First-principles data

compound, space group, case, experimental value, functional, average volume per atom [Å³ per atom]
phi-AgIn2, I4/mcm, -, volume = 22.17 Å³/atom (diffraction), SevenNet-0 (machine-learned potential), 23.6
Ce2Fe15Ga2, R-3m, -, -, DFT (r2SCAN), 14.2
CaAu12Pb3Bi2, Imm2, -, -, DFT (r2SCAN), 21.5
famatinite Cu3SbS4, I-42m, -, volume = 19.49 Å³/atom (diffraction), DFT-PBE, 20.0
LuAuGe, P63mc, at 4 GPa, LuAuGe (P63mc) at ambient pressure: volume = 19.68 Å³/atom (diffraction), MACE-MPA-0 (machine-learned potential), 19.4
Be(OH)2, P42/nmc, -, Be(OH)2 (P212121): volume = 7.38 Å³/atom (diffraction), r²SCAN+rVV10, 6.5
SnGe4Si, I-4m2, -, -, PET-OMAD-S (machine-learned potential), 24.0
rock salt RbBr, Fm-3m, -, volume = 40.65 Å³/atom (diffraction), PET-OMAD-S (machine-learned potential), 40.1